Computed values

NdFeTe3 (space group P4/nmm) was studied in HSE06+D3, where its ΔH_f equals -1.02 eV/atom. Within GW (G0W0 from r²SCAN), B2CS (space group I-42d) is found to have a calculated smallest direct gap of 2.50 eV, a VBM quasiparticle weight Z of 0.81 and a renormalisation factor Z at the conduction-band minimum of 0.83. A H interstitial adjacent to a P-for-Si substitution in 4H-SiC was studied in HSE06 hybrid DFT, where its (0/2+) charge transition level above the VBM equals 1.35 eV and its (0/2+) charge transition level below the CBM equals 1.79 eV. ZnMoO4 (space group #88) was studied in vdW-DF-cx, where its reciprocal of the direction-averaged inverse hole effective mass equals 1.661 m₀, its elastic modulus C11 equals 94.95 GPa, its elastic modulus C12 equals 265.1 GPa, its elastic modulus C13 equals 84.06 GPa and its elastic modulus C33 equals 104.1 GPa. Bi2ScAlO6 (space group #148) was studied in DFT (PBEsol), where its ΔH_f equals -2.28 eV/atom. Rh2ZnGe (space group #225) was studied in r2SCAN meta-GGA, where its avg. Bader vol. (Rh) equals 15.7 Å³, its avg. Bader vol. (Zn) equals 10.1 Å³ and its avg. Bader vol. (Ge) equals 12.5 Å³. Within PBEsol ΔSCF, scaled to measurement, KLiBaCaH6 (space group #216) (remark: in a strongly distorted host) is found to have an estimated E_abs (Ce³⁺, lowest 4f→5d) of 1.66 eV. Within r2SCAN meta-GGA, Y3HfZr2N6 (space group #12) is found to have a bare Drude plasma energy of 6.05 eV, an unscreened plasma energy (minimum over polarisation directions) of 5.86 eV, a lowest plasmon excitation energy of 2.43 eV, a transparency window width above the plasmon energy of 0.47 eV, a localized surface plasmon resonance quality factor −ε_1/ε_2 at 633 nm of 3.8 and a solar absorptance α_s (opaque) of 30 %.